Simulation summary

| Formula | Symmetry | System | experiment | Functional | Remark | Cell volume per atom [Å³ per atom] |
|---|---|---|---|---|---|---|
| ScGd$_{3}$O | Pm-3m, no. 221 | biaxially strained by -1.2% in the (001) plane | - | hybrid DFT (HSE06) | not the ground state | 24.5 |
| Ag4WO5 | I4/m | - | - | PET-OMat-S (machine-learned potential) | - | 14.8 |
| Na$_{2}$FeC$_{5}$N$_{6}$H$_{4}$O$_{3}$ | Pnnm, no. 58 | biaxially strained by -1% in the (001) plane | unstrained Na2FeC5N6H4O3 (Pnnm): volume = 13.72 Å³/atom (293 K, diffraction) | DFT (PBEsol) | - | 13.4 |
| Mn$_{2}$RbCs$_{2}$Br$_{7}$ | I4/mmm, no. 139 | - | - | r2SCAN+U+rVV10 | - | 33.6 |